| crystal | symmetry | case | functional | remark | result | measured |
|---|---|---|---|---|---|---|
| ordered Sr0.5Ca0.5Se0.5S0.5 | R3m | - | the study of doping limits (r2SCAN, against HSE06's band edges) | - | p-type Fermi-level pinning energy above the valence-band maximum -0.39 eV; n-type doping limit below the conduction band minimum -1.25 eV; larger of the n-type and p-type doping limits -0.39 eV | - |
| Cl6 Rb2 Tc1 | Fm-3m | - | r2SCAN+rVV10 shifted to the HSE06 gap | - | direct absorption edge (α = 10 μm⁻¹) 3.54 eV; direct absorption coefficient at 589 nm 0.00 per μm; ideal solar conversion efficiency of a 0.5 micron thick PV cell without phonon-assisted absorption 0.9 % | - |
| rock-salt RbCl | Fm-3m | - | r2SCAN+D3 | - | longitudinal sound velocity 3.22 km s⁻¹; shear-wave speed 1.74 km s⁻¹; Debye temperature (Θ_D) 166 K | longitudinal speed of sound = 3.08 km/s (298 K), transverse speed of sound = 1.66 km/s (at 298 K), Debye temperature = 165 K (calorimetric, limit T to 0 K) |
| In3Ga4Sn4 | Amm2 | - | DFT-r2SCAN | - | Ga 4p PDOS per atom integrated over occupied states 1.9; centroid of the occupied Ga 4p PDOS (E_F = 0) -4.06 eV; Sn 5s PDOS per atom integrated over occupied states 1.6; centroid of the occupied Sn 5s PDOS (E_F = 0) -6.52 eV; Sn 5p PDOS per atom integrated over occupied states 2.3; centroid of the occupied Sn 5p PDOS (E_F = 0) -3.22 eV | - |
| Bi1 O8 Se2 V1 | P21/c | - | vdW-DF3-opt2 | - | atomic volume 13.7 A^3/atom | volume = 13.71 Å³/atom (293 K, diffraction) |
| CeVI6 | P-31m | - | r2SCAN+U+rVV10 | - | J_s 0.11 T | - |
| Au4 Hf1 Pd7 | P-1 | - | DFT-r2SCAN | - | D(E_F) 0.35 per eV per atom | - |
| P63/mmc Ti(0001) deposited on P21 HfZrO4(102) [ferroelectric hafnia (210)] | - | - | r2SCAN+rVV10 | this method failed a lab check: work of separation | work of separation W_sep 2.51 J/m2 | - |
| Ag1 Rh1 Y2 | Fm-3m | wavelength: 633, thickness: 10 | PBEsol, for the best-conducting or the mean polarisation | above a zero of ε1 at 1.85 eV that is too damped to count | energy ħω_pl of the lowest plasma resonance (highest-conductivity or mean polarisation) 10.78 eV | - |
| O1 Si1 | R-3 | - | DFT-r2SCAN | - | atomic volume 14.9 A^3/atom | - |
| In3 Sc5 | Cmmm | - | DFT-r2SCAN | - | formation energy per atom -0.44 eV atom⁻¹ | - |
| Rb2MoO4 | Fd-3m | - | DFT-r2SCAN | - | atomic volume 19.6 A^3/atom | Rb2MoO4 (C2/m): volume = 20.24 Å³/atom (diffraction) |
| In4 P6 S18 | P21/c | - | DFT-r2SCAN | - | atomic volume 23.8 A^3/atom | volume = 22.39 Å³/atom (diffraction) |
| Sr2Cu3Ga | Fmmm | - | DFT-r2SCAN | - | resistivity–mean free path product along the worst axis 44.6 ×10⁻¹⁶ Ω m² | - |
| S2 Sc2 Se2 Sn1 | Cm | - | PET-OMat-S (machine-learned potential) | - | transverse sound velocity v_t of the polycrystalline aggregate 2.607 km s⁻¹; Θ_D (elastic) 293.9 K | - |
| Br6 Li1 Na2 V1 | R3 | - | r2SCAN+U+rVV10 | - | atomic volume 25.8 A^3/atom | - |
| smithsonite (ZnCO3) | - | V_Zn | r2SCAN with HSE06 band edges | further charges may be stable | E_ZPL (electron capture, initial charge -1) 4.21 eV; relaxation energy E_rel (electron capture, initial charge -1) 1.24 eV; average phonon energy for electron capture in charge state -1 102 meV; lower bound on the electron–phonon coupling strength (Huang–Rhys S) for electron capture at defect charge -1 12.2; classical barrier for nonradiative electron capture in the -1 charge state 1.77 eV; luminescence band maximum for radiative capture of an electron by the defect with charge -1 2.97 eV | - |
| ordered Hg0.5Mg0.5Se0.75Te0.25 | P-4m2 | -0.8% biaxial strain in the (100) plane | DFT (LDA) | without LO-TO splitting | highest Γ-point phonon frequency 292 cm⁻¹ | - |
| F-43m BP(110)/Fm-3m BaSe(100) junction | - | - | r2SCAN+rVV10 with HSE06 band edges | - | band offset VBM(BP) − VBM(BaSe) 1.14 eV; band offset CBM(BP) − CBM(BaSe) 0.423 eV | - |
| Co2 In1 Ti3 | P4/mmm | - | DFT-r2SCAN | - | reflectivity at 450 nm 52 %; reflectivity at 550 nm 49 %; reflectivity at 633 nm 48 %; reflectivity at 650 nm 47 % | - |
| cubic Laves phase ZrCo2 | - | - | DFT-r2SCAN | - | atomic volume 13.9 A^3/atom | volume = 13.89 Å³/atom (diffraction) |
| Ga6 Hf1 Mg1 | P4/mmm | - | DFT-r2SCAN | - | absorption cross section per unit volume of a small sphere in water from 400 to 700 nm 8.9 μm²/μm³; absorption cross section per unit volume of a small sphere in water from 700 to 1350 nm 2.2 μm²/μm³ | - |
| YB12/CdZnTe2(110) Schottky junction | - | - | DFT-r2SCAN | - | interface energy E_int 1.62 J/m2 | - |
| Bi3 Ca1 Rh1 | Amm2 | - | r2SCAN+rVV10 | - | formation energy per atom -0.39 eV atom⁻¹ | - |